DFT results

According to DFT-r2SCAN, LaCrGe3 in P63/mmc has a ZPE-induced relative change in equilibrium volume of 0.52 % of volume, a 300 K volume of 20.10 Å³/atom, a theoretical density at a temperature of 300 K of 6.76 g cm⁻³, a static bulk modulus of 75 GPa, a K(T = 0 K) of 73 GPa and a K(T = 300 K) of 70 GPa. In the lab, it shows a volume of 19.20 Å³/atom (295 K, diffraction).